Simulation summary

In experiments on CrF2 (P21/c), the ordered moment is 3.96 μB (distorted rutile, for Cr). Calculations on CrF2 (P21/c) with r2SCAN+D4 yield a spin moment of Cr of 3.09 μB. Calculations on amorphous Si57Ge29Ca14 oxide with r2SCAN+rVV10 (remark: a learned potential made the glass) yield a density of 2.93 g/cm³. Calculations on HfTiSbAs (No. 186) with DFT-r2SCAN yield a unscreened plasma energy of free electrons of 2.28 eV, a least unscreened plasma energy over polarisations of 1.99 eV, a lowest plasmon of 18.49 eV, a sunlight absorbed by an opaque piece of 48 %, a daylight through a 10 nm film of 26 % and a width of hyperbolic range of 0.00 eV. Calculations on Mg$_{3}$Ta$_{2}$NbN$_{6}$ (No. 12) with r2SCAN+SOC yield a volume of 10 Å³/atom. With DFT-r2SCAN, we obtain for the (100) surface of Ca2AuZn5 (Cmcm) a work function of 3.8 eV. Calculations on Sc2PtSn (P21/m) with DFT-r2SCAN yield a shear modulus of 48.9 GPa, a Young's modulus of 127 GPa, a Poisson ratio of 0.29, a density of 8.06 g/cm³, a hydrostatic bulk modulus of 99.7 GPa and a universal anisotropy index of 0.94. Calculations on HoNiGa$_{2}$ (No. 63) with DFT-r2SCAN yield a density of 8.98 g/cm³, an energy above competing phases of -34 meV/atom and a states at Fermi level of 0.36 per eV per atom. With DFT-r2SCAN, we obtain for Rb$_{2}$P$_{5}$N (No. 69) (remark: doubtful) a mean electron effective mass of 1.00 m_e. With DFT-r2SCAN, we obtain for CuZnV$_{2}$O$_{7}$ (No. 5) (at 300 K) a median free path (heat carriers) of 15 nm, a median speed (heat carriers) of 2.3 km/s and a median lifetime (heat carriers) of 5.9 ps. With DFT-r2SCAN, we obtain for Y$_{8}$CAs$_{3}$Se$_{4}$ (No. 166) a resistivity times mean free path along worst axis of 25.3 ×10⁻¹⁶ Ω m². With DFT-r2SCAN, we obtain for the (001) surface of Zr2Pd2Au (Cmcm) (7.3 Å film) a mean distance to the nearest neighbour of 2.731 Å, a distance between the film's outermost nuclei of 4.841 Å and a shortest distance between two atoms of 2.664 Å. With DFT-r2SCAN, we obtain for Cr$_{3}$Fe$_{2}$N (No. 92) a theoretical band gap of 0.0 eV. With HSE06+D3, we obtain for a free-standing 2D crystal of La$_{2}$SnI$_{2}$ (No. 164) (2 layers) a cleavage energy of 0.1 J/m2. Calculations on CuS$_{6}$Br$_{2}$ (No. 2) with r2SCAN+rVV10 yield an electron mass (at 16° from c) of 6.0 m_e, an electron mass (at 32° from the normal to the bc plane) of 15 m_e and an electron mass (at 8° from [110]) of 21 m_e. As measured, EuMg2Sb2 (P-3m1) has a = 4.695, c = 7.724 Å (diffraction). Calculations on EuMg$_{2}$Sb$_{2}$ (No. 164) with DFT-PBEsol yield a lattice constant a of 4.669 Å and a lattice constant c of 7.505 Å. Calculations on ScCuZn$_{2}$ (No. 63) with DFT-r2SCAN (remark: metallic, and in good metals electrons carry most of the heat) yield a bulk over shear modulus of 2.65, a longitudinal sound speed of 4.87 km/s, a transverse sound speed of 2.44 km/s, a mean sound speed of 2.74 km/s, a Debye temperature of 327 K and a minimum lattice thermal conductivity of 0.87 W/(m K). With DFT-r2SCAN, we obtain for Na4Mg(SCN)6 (P-31c) an elastic constant (C11) of 25.9 GPa, an elastic constant (C12) of 6.3 GPa, an elastic constant (C13) of 6.1 GPa, an elastic constant (C33) of 32.8 GPa, an elastic constant (C44) of 7.2 GPa and an elastic constant (C15) of -2.0 GPa. With DFT-HSE06, we obtain for Bi on Ta's site in BiTaO4 (Pnna) a transition level above valence band (+2/0) of 0.34 eV, a transition level below conduction band (+2/0) of 4.11 eV, a transition level above valence band (0/-2) of 2.25 eV and a transition level below conduction band (0/-2) of 2.21 eV. Calculations on TlPb$_{2}$YBr$_{8}$ (No. 10) with r2SCAN+rVV10 yield a mean Bader basin volume (Tl) of 31.7 Å³, a mean Bader basin volume (Pb) of 26.0 Å³, a mean Bader basin volume (Y) of 14.9 Å³ and a mean Bader basin volume (Br) of 40.5 Å³. Calculations on scandium orthoniobate (No. 88) with G0W0+BSE yield a binding energy of the lowest direct exciton of 0.670 eV, an energy of the lowest bright exciton of 4.721 eV and a refractive index at 589 nm with excitons of 2.357. Calculations on Sc$_{4}$In$_{3}$Sn (No. 25) with DFT-r2SCAN yield a states at Fermi level with spin-orbit coupling of 0.85 per eV per atom. With rev-vdW-DF2, we obtain for InSeBr (P21/m) a formation energy of -0.7 eV/atom. With DFT-PBEsol, we obtain for TiV$_{2}$Mo (No. 225) a volume of 14 Å³/atom. Calculations on Cs$_{2}$KCd$_{2}$Cl$_{7}$ (No. 139) with r2SCAN+rVV10 yield an electron density of states mass of 0.54 m_e, an effective density of conduction states at 300 K of 9.9e+18 per cm³, a distance to the next conduction band of 1.18 eV, a hole mass of 2.0 m_e, a hole density of states mass of 10 m_e and an effective density of valence states at 300 K of 8e+20 per cm³. Calculations on Zr$_{2}$IrZn$_{6}$ (No. 164) with DFT-r2SCAN yield a field gradient Vzz (Zr) of 6.31 ×10²¹ V/m², a field gradient's asymmetry (Zr) of 0.00, a quadrupole coupling size (Zr) of 26.8 MHz, a highest NQR line (Zr) of 8.05 MHz, a field gradient Vzz (Zn) of -2.94 ×10²¹ V/m² and a field gradient's asymmetry (Zn) of 0.16. With r2SCAN+rVV10, we obtain for La$_{3}$Bi$_{2}$Sb (No. 71) a volume of 36 Å³/atom. Calculations on SrAgScTe$_{2}$Se (No. 63) with r2SCAN+rVV10 yield a volume of 27 Å³/atom. With optB88-vdW, we obtain for a neutral Hf vacancy (next to 2 S and 4 Se) in Hf4SSe4Te3 (P1) (24-atom cell, from the pure elements) (remark: doubtful: it includes the strain energy of another functional's geometry) a formation energy of 6.4 eV. With sX-LDA, we obtain for MgCdIn4O8 (F-43m) (remark: doubtful: it includes the strain energy of another functional's geometry) an energy of mixing from CdIn2O4 and MgIn2O4 in the Fd-3m structure of 12.86 meV/atom. Calculations on 3R-Lu$_{2}$CCl$_{2}$ (at 300 K) with r2SCAN+rVV10 yield a median free path (heat carriers) of 56 nm, a median speed (heat carriers) of 2.4 km/s and a median lifetime (heat carriers) of 16 ps. Calculations on Sn$_{2}$GeSe$_{2}$S (No. 8) with DFT-PBEsol yield a mean distance from Se to its 6 nearest neighbours of 2.903 Å and a mean distance from S to its 6 nearest neighbours of 2.869 Å. Calculations on Ra$_{3}$Sr$_{3}$Se$_{2}$O$_{4}$ (No. 2) with DFT-PBEsol yield a static dielectric constant of 18.